First-principles data

Crystal	Symmetry	Functional	Remark	Result	observed
AgNiF5	C2/c	r2SCAN+U	-	elastic constant (C46) -5.6 GPa	-
Nb5IrPt4	P4/mmm	r2SCAN	-	width of hyperbolic range 0.00 eV; mean interband ε2 from 800 to 2500 nm 35	-
Y2MgTe4	C2/m	r2SCAN+rVV10	-	rms displacement along one axis at 298 K (Y) 0.100 Å; rms displacement along one axis at 298 K (Mg) 0.127 Å; rms displacement along one axis at 298 K (Te) 0.100 Å	-
CuInS2	P3m1	r2SCAN	-	formation energy -0.56 eV per atom	CuInS2 (I-42d): formation enthalpy = -221.7 kJ/mol, or -0.5744 eV/atom
titanium monosulfide	P6̄2m	r2SCAN	without LO-TO splitting	highest zone-center phonon frequency 441 cm⁻¹	-
RbPaOSe2	P21/m	HSE06	-	calculated band gap 3.11 eV	-
SrFeAl₁₁	C2/m	r2SCAN	-	states at the Fermi level 0.38 per eV per atom	-
Na₂AgCeCl₈	P1̄	r2SCAN+rVV10	-	largest spin moment within a sphere 0.38 μB	-